{"formula": "Al₅Co₂Ta", "sg": "#139", "xc": "DFT-HSE06", "volume [A^3/atom]": 13.4}
{"formula": "L12 Ag3Mg", "sg": "Pm-3m", "experiment": "volume 17.34 Å³/atom (diffraction)", "xc": "vdW-DF3-opt1", "volume [A^3/atom]": 17.2}
{"formula": "C₅H₁₂AlN", "sg": "#14", "xc": "r²SCAN+rVV10", "volume [A^3/atom]": 8.6}
{"formula": "SnTiSeTe₃", "sg": "#156", "xc": "DFT (LDA)", "volume [A^3/atom]": 25.5}
{"formula": "ZnBaSi", "sg": "#194", "experiment": "volume 26.90 Å³/atom (diffraction)", "xc": "DFT-PBEsol", "volume [A^3/atom]": 25.9}
{"formula": "scheelite-type ReRbO₄", "xc": "DFT-r2SCAN", "volume [A^3/atom]": 18.8}
{"formula": "MoInO", "sg": "#164", "xc": "DFT-r2SCAN", "volume [A^3/atom]": 16.1}
{"formula": "ordered Ga₀.₅Al₀.₅Se", "sg": "#62", "xc": "DFT-PBEsol", "volume [A^3/atom]": 23.3}
{"formula": "Cu₆Ge", "sg": "#166", "xc": "DFT-PBEsol", "volume [A^3/atom]": 12.0}
{"formula": "PbZnBr₄", "sg": "#10", "xc": "r²SCAN+D3(BJ)", "volume [A^3/atom]": 30.1}
{"formula": "PtIr₂Mo₂B₅", "sg": "#44", "xc": "DFT-r2SCAN", "volume [A^3/atom]": 10.7}
{"formula": "ordered AlAs₀.₇₅Sb₀.₂₅", "sg": "#160", "case": "+2% [0001] uniaxial strain", "xc": "DFT-PBEsol", "volume [A^3/atom]": 24.7}
{"formula": "Au₃PdLa₂Ge₄", "sg": "#99", "xc": "DFT-r2SCAN", "volume [A^3/atom]": 20.6}
{"formula": "half-Heusler PdScSb", "xc": "DFT (LDA)", "volume [A^3/atom]": 20.1}
{"formula": "CuAgSi", "sg": "#187", "xc": "r²SCAN+D3(BJ)", "volume [A^3/atom]": 14.3}
{"formula": "BiInCdTe", "sg": "#160", "xc": "DFT-HSE06", "volume [A^3/atom]": 37.0}
{"formula": "W₂VS₄", "sg": "#12", "xc": "DFT-HSE06", "volume [A^3/atom]": 16.6}
{"formula": "C₈H₈Ag₂N₆O₇S", "sg": "#9", "xc": "r²SCAN+rVV10", "volume [A^3/atom]": 11.0}
{"formula": "InV₄C₂Sb", "sg": "#187", "xc": "SevenNet-0 (machine-learned potential)", "volume [A^3/atom]": 13.5}
{"formula": "GaHg₃Sr₄", "sg": "#25", "xc": "DFT-HSE06", "volume [A^3/atom]": 33.6}
{"formula": "Mo3Ag4Cu", "sg": "P2/m", "xc": "SevenNet-0 (machine-learned potential)", "volume [A^3/atom]": 16.1}
{"formula": "Cd2Zn2S3Te", "sg": "R3m", "case": "-2% biaxial strain in the (0001) plane", "xc": "HISS+SOC", "volume [A^3/atom]": 23.6}
{"formula": "ZrSi₆", "sg": "#63", "xc": "DFT-r2SCAN", "volume [A^3/atom]": 19.4}
{"formula": "rock-salt HfC", "xc": "PET-MAD (a learned potential that was trained on r²SCAN), at its own relaxed structure and not DFT's", "volume [A^3/atom]": 12.5}